First-principles data

Formula  Space group  Case  Functional  Remark  Result  expt.
CHfNbSi  Pmn2_1  -  optB88-vdW  -  density of states within about 0.2 eV of the Fermi level 0.514 states/eV per atom  -
Fm-3m Ir(111) on Imm2 SrSi6N8(010)  -  -  r²SCAN+rVV10  this method failed a lab check: work of separation  work of separation 3.18 J/m²  -
cubic HoTe(100)/tetragonal Rb2CaH4(001) junction  -  -  r²SCAN+rVV10  -  shortest distance across 2.51 Å; interface dipole 2.40 eV  -
O4SnZr  P2/c  -  HSE06  -  calculated least direct gap 5.42 eV  -
MgPt2W  P4/mmm  -  PET-OMat-S (machine-learned potential)  -  shear modulus (Hill average) 88.66 GPa; Young's modulus (Hill average) 226.5 GPa; elastic constant C11 330.1 GPa; elastic constant C12 50.54 GPa; elastic constant C13 130.9 GPa; elastic constant C33 241.9 GPa  -
AgDyPb(10-10) slab  P6_3mc  terminated by half a plane of Dy, with AgPb beneath  r2SCAN  -  work function 2.74 eV  -
C16H22Cl6F2N2Sn  P-1  -  r²SCAN+rVV10  -  volume 11.2 Å³ per atom  volume = 11.93 Å³/atom (293 K, diffraction)
Pb5SSe7Sn3  Pm  neutral Se_Pb center (site 2 of 5), supercell size: 32 atoms  HSE06  -  calculated widest gap near the Fermi level 0.643 eV; calculated gap between filled and empty levels 0.643 eV  -
RuIr3  Pmmm  -  r2SCAN  -  phonon-limited resistivity at 300 K 6.3 μΩ cm  -
Ac3BrN3  R-3  -  r²SCAN+rVV10  -  volume 26.4 Å³ per atom  -
HfIn2Y2  Immm  -  SevenNet-l3i5 (machine-learned potential)  doubtful: it relaxed to a cell whose proportions differ from the given one's by over 8%  volume 26.9 Å³ per atom  -
MgMn2P2  P-3m1  -  r2SCAN  doubtful  lowest optical phonon at the zone centre (negative if imaginary) 122.5 cm⁻¹  -
IrO2  I4/m  -  HSE06  -  calculated band gap 0.39 eV  IrO2 (rutile, P42/mnm): band gap = 0 eV (metallic, no gap)
Fe2RhIr3  Cmcm  -  r2SCAN  -  sizes of spin moments (with spin-orbit coupling, Fe) 3.18 μB; sizes of spin moments (with spin-orbit coupling, Rh) 0.66 μB  -
Cl6Cs2KRu  Fm-3m  -  r²SCAN+rVV10  -  field gradient Vzz (Cl) 14.6 ×10²¹ V/m²; field gradient's asymmetry (Cl) 0.18; quadrupole coupling size (Cl) 28.9 MHz; highest NQR line (Cl) 14.5 MHz  -
hexagonal boron nitride  -  nearest-neighbor V_B–C_B pair  HSE06  shallow levels aren't counted  highest stable charge 0 e; lowest stable charge -2 e  -
AlLa2O6V  P2_1/c  -  r²SCAN+U  -  rms displacement at 298 K (V, a) 0.054 Å; rms displacement at 298 K (V, b) 0.055 Å; rms displacement at 298 K (V, c) 0.053 Å; rms displacement at 298 K (O, a) 0.079 Å; rms displacement at 298 K (O, b) 0.084 Å; rms displacement at 298 K (O, c) 0.080 Å  -
Ba4InRh  C2/c  -  r2SCAN  -  plasma frequency 1.77 eV; rms Fermi velocity 3.04 ×10⁵ m/s; resistivity times mean free path 53.7 ×10⁻¹⁶ Ω m²; lowest plasma frequency 1.26 eV; highest plasma frequency 2.43 eV; resistivity times mean free path along best axis 33.7 ×10⁻¹⁶ Ω m²  -
La2LuO6Y  P2_1/c  -  HSE06  -  calculated widest gap near the Fermi level 6.315 eV; calculated gap between filled and empty levels 6.315 eV  -
F6NiPd  Fm-3m  -  r²SCAN+U  -  electrons per atom (filled shells, Ni 3d) 8.1; band centre from the valence band top (filled shells, Ni 3d) -2.00 eV; electrons per atom (filled shells, Pd 4d) 7.5; band centre from the valence band top (filled shells, Pd 4d) -3.33 eV; electrons per atom (filled shells, F 2p) 5.6; band centre from the valence band top (filled shells, F 2p) -2.67 eV  -
BaGeO6Pt  P312  -  r2SCAN  -  formation energy -1.51 eV per atom  -
MoPtRhV  Pmmm  -  r2SCAN  -  resistivity times mean free path along worst axis 8.73 ×10⁻¹⁶ Ω m²  -
VCr3Ga2C2  P3m1  -  r2SCAN  -  magnetic moment 0.00 μB per atom  -
F6PoTc  C2/m  -  r²SCAN+rVV10  -  energy above hull 130 meV/atom; cohesive energy 3.92 eV/atom; density 5.63 g/cm³; formation energy with spin-orbit coupling -2.178 eV/atom  -
PbTi3O7  I-4m2  -  r²SCANh  -  volume 11.5 Å³ per atom  -
In3Pt2Sc3  P-62m  -  r2SCAN  -  unscreened plasma energy of free electrons 4.22 eV; least unscreened plasma energy over polarisations 3.16 eV; lowest plasmon 12.45 eV; plasmonic quality −ε1/ε2 at 633 nm 0.31; sunlight absorbed by an opaque piece 38 %; daylight through a 10 nm film 25 %  -
Na4MgTeO6  C2  O vacancy, site 4c at 0.23 0.48 0.3, in the growth that favours it most  r²SCAN with HSE06 band edges  further charges may be stable  formation energy with Fermi level in mid gap 1.18 eV  -
Bi2PtSe2Sn2  C2/m  -  r²SCAN+rVV10  -  electrons per atom (filled shells, Pt 5d) 9.0; band centre from the Fermi level (filled shells, Pt 5d) -3.68 eV; electrons per atom (filled shells, Sn 5s) 1.6; band centre from the Fermi level (filled shells, Sn 5s) -6.81 eV; electrons per atom (filled shells, Sn 5p) 2.3; electrons per atom (filled shells, Bi 6s) 1.9  -
BaTi6O13  P-1  holes  HSE06 + SOC  -  Seebeck coefficient at 900 K (doping 1e+18 per cm³) 802 μV/K; Seebeck coefficient at 900 K (doping 1e+19 per cm³) 604 μV/K; Seebeck coefficient at 900 K (doping 1e+20 per cm³) 406 μV/K; Seebeck coefficient at 900 K (doping 1e+21 per cm³) 214 μV/K  -
Nb2Sb3Ta  Imm2  at p = 6 GPa  PBEsol  -  lowest optical phonon at the zone centre (negative if imaginary) 44.26 cm⁻¹  -
pyrochlore bismuth stannate  -  -  r²SCAN with spin-orbit coupling  -  spin splitting at the valence edge in r2SCAN 0.000 meV; linear coefficient of the valence edge's spin splitting in r2SCAN 0.00 eV Å; share of Rashba's pattern in the valence edge's spins in r2SCAN 0.00 %; spin splitting at the conduction edge in r2SCAN 0.000 meV; linear coefficient of the conduction edge's spin splitting in r2SCAN 0.00 eV Å  -
BeF6HoK  P2_1/m  -  r2SCAN  -  electronic permittivity 2.13; ionic permittivity 4.93; refractive index 1.46; birefringence 0.019; reflectance below the gap 0.035; electronic polarisability 7.57 Å³ per formula unit  -